We ran HSE06 on infinite-layer SrCuO2 [P4/mmm] (+1.5% uniaxial strain along [100]) (remark: without LO-TO splitting) and found that its ω_max(Γ) is 531 cm⁻¹. As measured, unstrained SrCuO2 (Cmcm) has a highest zone-centre phonon of 580 cm⁻¹ (single crystal, polarized far-infrared reflectivity fit).

We ran r2SCAN+rVV10 on tetragonal SrSnF4 [P4/nmm] (remark: without LO-TO splitting) and found that its ω_max(Γ) is 476 cm⁻¹.

We ran PET-OMAD-S (machine-learned potential) on tetragonal Al2ScPd3 [P4/mmm] (remark: without LO-TO splitting) and found that its ω_max(Γ) is 299 cm⁻¹.

We ran MACE-MPA-0 (machine-learned potential) on rhombohedral ordered Zn0.25Hg0.75S [R3m] (remark: without LO-TO splitting) and found that its ω_max(Γ) is 290 cm⁻¹.

We ran HSE06 on tetragonal Pd2CuSn [P4/mmm] (remark: without LO-TO splitting) and found that its ω_max(Γ) is 198 cm⁻¹.

We ran r2SCAN on rhombohedral Ba6Sc2W3O18 [R-3m] (remark: without LO-TO splitting) and found that its ω_max(Γ) is 859 cm⁻¹.

We ran LDA on tetragonal Zr2VReGe2 [P-4m2] (remark: without LO-TO splitting) and found that its ω_max(Γ) is 302 cm⁻¹.

We ran PBEsol on orthorhombic Sr2Nb2S7 [Cmc21] (remark: without LO-TO splitting) and found that its ω_max(Γ) is 444 cm⁻¹.